We ran HISS on GaIn4P2As3 (space group Imm2) and found that its computed electronic band gap is 1.27 eV. We ran r2SCAN+U on Ni3Ti3Te2O16 (space group Cm) and found that its computed electronic band gap is 0.43 eV. We ran G0W0 with spin-orbit coupling on Mg4HgS5 (space group Cmc21) and found that its computed electronic band gap is 3.94 eV. We ran HSE06 on Be2ZnSe3 (space group Cc) (ε_biax = +2.4% in the (001) plane) and found that its computed electronic band gap is 3.46 eV. When Sc3Au (space group Pm-3n) is calculated with r²SCAN, the computed electronic band gap is 0.00 eV. We ran HSE06 on Rb2PbHf3O8 (space group R3m) and found that its computed electronic band gap is 4.92 eV. We ran r2SCAN+rVV10 on Ir5Pt (space group Cmmm) and found that its computed electronic band gap is 0.00 eV. When YScCuIn (space group F-43m) is calculated with HSE06, the computed electronic band gap is 0.00 eV. We ran HSE06 on C8H4N2S2 (space group P21/c) and found that its computed electronic band gap is 3.72 eV. When AsS3 (space group P4132) is calculated with HSE06, the computed electronic band gap is 3.35 eV. We ran HSE06 on Ag3TeSe3Cl (space group R3m) and found that its computed electronic band gap is 1.85 eV. We ran HSE06 on C8H26O4Pt2 (space group P-1) and found that its computed electronic band gap is 4.75 eV. We ran r²SCAN on CuNb3O8 (space group P21/c) and found that its computed electronic band gap is 0.85 eV. Experiment gives it a band gap of 1.27 eV (powder, optical absorption edge). When K3NaNp2Se6 (space group C2/m) is calculated with HSE06, the computed electronic band gap is 2.33 eV. When Ca2SnSe2S (space group Imm2) is calculated with r2SCAN+D3(BJ)-ATM, the computed electronic band gap is 1.51 eV. We ran HSE06 on NaRhO(AsO4) (space group C2/c) and found that its computed electronic band gap is 0.00 eV. When BaAg2O3 (space group Pmmn) is calculated with r²SCAN, the computed electronic band gap is 0.00 eV. We ran r²SCAN on Ti3Ni4 (space group R-3) and found that its computed electronic band gap is 0.00 eV. When BiAsTe2S (space group P2/m) is calculated with revTPSS, the computed electronic band gap is 0.26 eV. We ran BEEF-vdW on TiTa2Ge6 (space group C222) (under uniaxial strain of +1.6% in the [001] direction) and found that its computed electronic band gap is 0.00 eV. We ran HSE06 on HgZn2SSe2 (space group P3m1) and found that its computed electronic band gap is 1.02 eV. When Rb4AgCl7 (space group C2/m) is calculated with HSE06, the computed electronic band gap is 0.00 eV. When RhTe6I3 (space group R-3c) is calculated with r2SCAN+rVV10, the computed electronic band gap is 1.11 eV. When SrInBS4 (space group I222) is calculated with HSEsol, the computed electronic band gap is 3.47 eV. When CoPd3Zn4 (space group P4/mmm) is calculated with r²SCAN, the computed electronic band gap is 0.00 eV. When Sr2ScGaO5 (space group Ima2) is calculated with HSE06, the computed electronic band gap is 4.51 eV. When LaIr2SiAs (space group I4mm) is calculated with BLYP, the computed electronic band gap is 0.00 eV. When LaFe4Ga8 (space group I4/mmm) is calculated with r²SCAN, the computed electronic band gap is 0.00 eV. We ran HSE06 on MgAs2O6 (space group P42/mnm) and found that its computed electronic band gap is 2.86 eV. We ran MS-PBEl on FeSnF6 (space group R-3) (remark: doubtful: the run may have ended in a false, metastable or unconverged electronic or spin state) and found that its computed electronic band gap is 0.00 eV. When HfPt2S2Se4 (space group P3m1) (at 0.5 GPa) is calculated with rev-vdW-DF2, the computed electronic band gap is 0.00 eV. We ran r²SCAN on AgZn2GaS4 (space group I-42m) and found that its computed electronic band gap is 2.02 eV.